In₈CoTm₂ (P4/mmm, tetragonal)
functional: r²SCAN
bulk modulus: 68 GPa

2H-silver cobaltite (P6₃/mmc, hexagonal), nickel at the cobalt position (NiCo), growth conditions most conducive to defect formation
functional: r2SCAN with HSE06 band edges
formation energy with Fermi level at valence band top (charge +1): -1.05 eV
formation energy with Fermi level at valence band top (charge 0): 0.29 eV
formation energy with Fermi level at valence band top (charge -1): 2.06 eV

wurtzite gallium mononitride (P6₃mc, hexagonal), titanium interstitial (Tiᵢ)
functional: HSE06
transition level above valence band (+4/+3): 0.77 eV
transition level below conduction band (+4/+3): 2.43 eV
transition level above valence band (+3/+2): 1.79 eV
transition level below conduction band (+3/+2): 1.41 eV

GaAl₂NiSr₂ (P6̄m2, hexagonal)
functional: OFR2
formation energy: -0.3 eV per atom

KTaO3 (Pm-3m), temperature: 300
functional: HSE06
lattice thermal conductivity in its best direction at 300 K by the Boltzmann equation in HSE06: 6.43 W/(m K)
mean lattice thermal conductivity with one isotope of each element at 300 K by the Boltzmann equation in HSE06: 6.46 W/(m K)
share of the heat-carrying phonons' scattering that is by four-phonon collisions at 300 K by the Boltzmann equation in HSE06: 30.8 %
free path beyond which half of the heat is carried at 300 K by the Boltzmann equation in HSE06: 3.3 nm
lattice thermal conductivity along a at 300 K by the Boltzmann equation in HSE06: 6.43 W/(m K)
lattice thermal conductivity along b at 300 K by the Boltzmann equation in HSE06: 6.43 W/(m K)
expt.: thermal conductivity 13.4 W/(m K) (300 K, 3-omega)

IGZO (R3m, rhombohedral)
functional: HSE06
magnetic moment: 0.0 μB per atom

(311̄)-oriented Mo₂Er₂C₃ surface (C2/m, monoclinic), terminated by Mo over Er₂C₃
functional: r²SCAN
work function: 3.6 eV

CrAgTeO₆ (Cc, monoclinic)
functional: r²SCAN
nearest neighbours (Cr–O): 1.81 Å
nearest neighbours (Te–O): 1.92 Å
nearest neighbours (Ag–O): 2.19 Å

C10H11ClCuN4O (P-1)
functional: r2SCAN+rVV10 shifted to the HSE06 gap
onset of direct absorption at 1 per μm: 3.43 eV
calculated onset above band gap: 0.03 eV
onset of direct absorption at 10 per μm: 3.60 eV
direct absorption at 589 nm: 0.00 per μm
efficiency of an ideal solar cell 0.5 μm thick by direct absorption: 0.9 %

Al₃Mg₄AgBa₂ (P4̄m2, tetragonal)
functional: HSE06
formation energy: -0.1 eV per atom

Ru₂KRb₃O₈ (P3̄m1, trigonal)
functional: r²SCAN
energy above hull: 8 meV/atom
cohesive energy: 4.22 eV/atom
density: 3.80 g/cm³

Zr₃NdF₁₅ (R3m, rhombohedral)
functional: r²SCAN
formation energy: -4.1 eV per atom

TmRuB2 (Pnma), (100) surface, ending in Ru over 2 B
functional: r²SCAN
surface energy: 2.5 J/m²

NH4FeCl3 (P1)
functional: r2SCAN+U+rVV10
volume: 14 Å³ per atom

MoHf₄ (R3̄m, rhombohedral)
functional: MACE-MPA-0 (machine-learned potential)
elastic constant C44: 40.88 GPa
Poisson's ratio (Hill average): 0.334
longitudinal speed of sound in a polycrystal: 3.904 km/s
transverse speed of sound in a polycrystal: 1.948 km/s
elastic Debye temperature: 236.3 K

NaKTe (Pnma, orthorhombic), neodymium at the sodium position (NdNa), growth conditions most conducive to defect formation
functional: r2SCAN+rVV10 with HSE06 band edges
remark: further charges may be stable
formation energy with Fermi level at valence band top (charge +2): -2.76 eV
formation energy with Fermi level at valence band top (charge +1): -0.68 eV
formation energy with Fermi level at valence band top (charge 0): 2.10 eV

Ir₂Co₃ (C2/m, monoclinic)
functional: r²SCAN
unscreened plasma energy of free electrons: 5.31 eV
least unscreened plasma energy over polarisations: 4.81 eV
plasmonic quality −ε1/ε2 at 633 nm: 0.13
sunlight absorbed by an opaque piece: 31 %
daylight through a 10 nm film: 13 %
width of hyperbolic range: 0.00 eV

bixbyite diindium trioxide, magnesium-vacancy pair (MgIn–VO)
functional: PBE0
transition level above valence band (+2/+1): 0.54 eV

ZnLaPO (P4/nmm, tetragonal), samarium at the lanthanum position (SmLa), growth conditions most conducive to defect formation
functional: r2SCAN with HSE06 band edges
formation energy with Fermi level in mid gap: 0.21 eV

K₃Nb₃O₁₂B₂ (P31m, trigonal)
functional: HSE06
calculated band gap: 3.9 eV

CdSrSbH (P3m1, trigonal)
functional: r²SCAN
r2SCAN gap without the coupling: 1.55 eV

Mg2Pt3O8 (C2/m), interstitial Pt, in equilibrium with the phases into which the crystal would decompose
functional: r2SCAN with HSE06 band edges
remark: further charges may be stable
formation energy with Fermi level at valence band top (charge +2): 3.05 eV
formation energy with Fermi level at valence band top (charge +1): 4.40 eV
formation energy with Fermi level at valence band top (charge 0): 5.59 eV
formation energy with Fermi level at valence band top (charge -1): 7.45 eV
formation energy with Fermi level at valence band top (charge -2): 10.32 eV

Ru₂CeSi₂ (I4/mmm, tetragonal)
functional: r²SCAN
absorption of a small sphere in water (400 to 700 nm): 16 μm²/μm³
absorption of a small sphere in water (700 to 1350 nm): 5.9 μm²/μm³

CoFe₉Mn₂ (P6̄m2, hexagonal)
functional: MEAM (force field)
lowest optical phonon at the zone centre (negative if imaginary): 28.18 cm⁻¹

CuPd₂Ta (I4/mmm, tetragonal)
functional: HSE06
lowest optical phonon at the zone centre (negative if imaginary): 140.3 cm⁻¹

potassium interstitial defect at the interface of SiO₂ with silicon (001), graded model, 0.42×10¹⁴ atoms/cm²
functional: r²SCAN
remark: an idealized interface; this method failed its lab check
segregation energy (from the interior of Si): -6.24 eV

NpTl₃Li₂Se₆ (C2/m, monoclinic), 237Np nuclear gamma resonance (NGR) spectrum
functional: r2SCAN+rVV10
isomer shift against NpAl2 (Np): -17 mm/s

YAuTe2 (Amm2)
functional: r2SCAN+rVV10
interband ε2 (3 eV): 7.8
interband ε2 (5 eV): 9.1

Zr2RuAg (P4/mmm)
functional: r²SCAN
permittivity at 633 nm (ε1): -2.4
permittivity at 633 nm (ε2): 17

Cu₃K₂Ge₅O₁₄ (P1̄, triclinic)
functional: r2SCAN+U
formation energy: -1.7 eV per atom

Tl2ThTeO6 (Fm-3m)
functional: r²SCAN
energy above hull: 31 meV/atom
cohesive energy: 4.88 eV/atom
density: 9.32 g/cm³
formation energy with spin-orbit coupling: -1.892 eV/atom

GaZn₂Hf₂ (C2/m, monoclinic)
functional: r²SCAN
reflectance (450 nm): 43 %
reflectance (550 nm): 49 %
reflectance (633 nm): 49 %
reflectance (650 nm): 50 %